First-principles data

DFT-HSE06 run on VMgBi₂O₆ (space group P2₁/c) finished: calculated electronic band gap = 2.52 eV
DFT-HSE06 run on PtKRbSe₂ (space group Imm2) finished: calculated electronic band gap = 2.05 eV
DFT-r2SCAN run on CuSc₂S, (110) film, roughly 10 angstroms thick, using the ordered phase's crystallographic axes, outermost scandium atoms replaced by aluminum finished: calculated electronic band gap = 0.00 eV
OFR2 run on Bi₂InAu₂Sb (space group P4̄m2) finished: calculated electronic band gap = 0.00 eV
DFT-PBEsol run on GaZn₂Ti₃ (space group P4/mmm), (110) surface plane, 7.9 Å thick layer finished: calculated electronic band gap = 0.00 eV
DFT-HSE06 run on Na₅GeP₃ (space group P2₁/c) finished: calculated electronic band gap = 1.75 eV
DFT-PBEsol run on Pd₆FeMg (space group I4mm) finished: calculated electronic band gap = 0.00 eV
DFT-HSE06 run on PbSiSe₃ (space group C2/m) finished: calculated electronic band gap = 2.20 eV
TASK run on NbGaBa₂O₆ (space group Fm3̄m), under biaxial strain of +1.5% in the (111) plane finished: calculated electronic band gap = 4.08 eV
DFT-HSE06 run on C₁₀H₁₈N₄O₆ (space group P1̄) finished: calculated electronic band gap = 5.85 eV
DFT-HSE06 run on V₂TiLiO₆ (space group P1) finished: calculated electronic band gap = 2.17 eV
DFT-HSE06 run on Fr3RbTe2O8 (space group P-3m1) finished: calculated electronic band gap = 4.71 eV
r2SCAN+rVV10 run on CsNbS4 (space group C2/c) finished: calculated electronic band gap = 1.16 eV
r2SCAN+rVV10 run on Ti₂PTe₂ (space group R3̄m) finished: calculated electronic band gap = 0.00 eV; vs lab value: band gap = 0 eV (rhombohedral tetradymite type, metallic, no gap)
DFT-HSE06 run on CrRbSbCl₆ (space group C2) finished: calculated electronic band gap = 3.38 eV
DFT-HSE06 run on beta-MoB (space group Cmcm), -0.5% biaxial strain in the (010) plane finished: calculated electronic band gap = 0.00 eV; vs lab value: unstrained MoB (β, Cmcm): band gap = 0 eV (metallic, no gap)